First-principles data

r2SCAN+U shifted to the HSE06 gap predicts that FeV<sub>3</sub>(PO<sub>4</sub>)<sub>6</sub> (R3) has a refractive index perpendicular to the c axis at 589 nm of 2.49 and a c-axis refractive index at 589 nm of 2.43.
r2SCAN with spin–orbit coupling gives Mg<sub>3</sub>WO<sub>6</sub> (Pa-3) a SOC-corrected r2SCAN band gap of 3.93 eV.
r2SCAN gives CaSF (Cmce) a heat of formation of -2.89 eV per atom.
r2SCAN gives K3NaMo2O8 (P-3m1) a band gap pressure coefficient of -15.6 meV/GPa, a theoretical slope of E<sub>g</sub> versus the natural logarithm of volume of 0.49 eV, a theoretical direct-gap volume deformation potential a<sub>V</sub> of 0.29 eV and a bulk modulus −V(∂P/∂V) of 31.4 GPa.
r2SCAN gives Ba2PtIn (Amm2) a Fermi-level DOS including spin-orbit effects of 0.89 per eV per atom.
r2SCAN with HSE06 band edges predicts that N substituting for O in BaSr<sub>2</sub>MgSi<sub>2</sub>O<sub>8</sub> (P-3m1) (6i site at (0.18, 0.82, 0.68), under the growth conditions most favorable for the defect) has a charge-state 0 formation energy (E<sub>F</sub> at the VB maximum) of 2.17 eV and a charge-state -1 formation energy (E<sub>F</sub> at the VB maximum) of 4.67 eV.
r2SCAN with spin–orbit coupling predicts that free holes in MgAuO<sub>2</sub> (Cmmm) (remark: The undoped crystal's own electrons and holes change the coefficient by 10 μV/K or more up to 10²⁰ per cm³ at 300 K, up to 10²⁰ at 600 K and up to 10²¹ at 900 K, and the second set's often at heavier doping and lower temperature too. Those values, of which some even have their sign reversed, hang on the overlap, and on giving electrons and holes the same relaxation time. r2SCAN can close a real gap. HSE06 gives these bands a gap of 0.37 eV) has a thermoelectric power at 300 K and a carrier density of 1e+18 cm⁻³ of -27 μV/K, a thermoelectric power at 300 K and a carrier density of 1e+19 cm⁻³ of -26 μV/K, a thermoelectric power at 300 K and a carrier density of 1e+20 cm⁻³ of -14 μV/K and a thermoelectric power at 300 K and a carrier density of 1e+21 cm⁻³ of 23 μV/K.
r2SCAN gives Mg2RhCu2 (R-3m) an avg. Bader vol. (Mg) of 5.5 Å^3, an avg. Bader vol. (Rh) of 25.5 Å^3 and an avg. Bader vol. (Cu) of 17.4 Å^3.
r2SCAN predicts that double perovskite lanthanum magnesium titanate has a net magnetic moment μ of 0.00 μB per atom.
r2SCAN+rVV10 gives Cs<sub>2</sub>SnSb (Pmc2<sub>1</sub>) a mean atoms-in-molecules (AIM) charge on Cs of 0.68 e, a mean atoms-in-molecules (AIM) charge on Sn of -0.26 e and a mean atoms-in-molecules (AIM) charge on Sb of -1.10 e.
r2SCAN predicts that NiGaS<sub>2</sub> (P-4m2) has a bulk-to-shear modulus ratio of 2.37, a longitudinal elastic wave velocity (v<sub>l</sub>) of 5.60 km s⁻¹, a speed of sound (transverse waves) of 2.91 km s⁻¹, an average speed of sound of 3.25 km s⁻¹, a Debye temperature of 370 K and a minimum lattice thermal conductivity of 0.93 W/(m·K).
r2SCAN predicts that MnCo<sub>3</sub>As<sub>4</sub> (P2/m) has a ρλ along the worst axis of 17.5 ×10⁻¹⁶ Ω m² and a transport spin polarization of 51 %.
PBEsol predicts that Si<sub>7</sub>C (Amm2) (under biaxial strain of -2% in the (010) plane) (remark: doubtful) has an intrinsic resistivity at 300 K of 54.0 uOhm cm.
r2SCAN predicts that face-centered cubic samarium has a volume per atom of 33.9 Å3/atom. Experiment gives Sm (P63/mmc) a volume of 33.79 Å³/atom (diffraction).
r2SCAN+U gives Ni3TiO5 (P3) (remark: the magnetic order is undecided) a largest atomic magnetic moment of 1.67 μ_B and an E(lowest non-FM order) − E(FM) of -75 meV per magnetic atom.
r2SCAN+rVV10 predicts that C<sub>10</sub>H<sub>8</sub>CoN<sub>2</sub>S<sub>2</sub> (C2/c) has an effective mass of electrons at an angle of 16° to [10−1] of 32 m_0, an effective mass of electrons at an angle of 20° to [101] of 45 m_0 and a b-axis electron effective mass of 48 m_0.